First-principles data

We ran GGA-PBE on rock-salt TiC (Fm-3m, no. 225) and found that its volume is 10.2 Å³/atom. Experimentally, it has a volume of 10.13 Å³/atom (diffraction).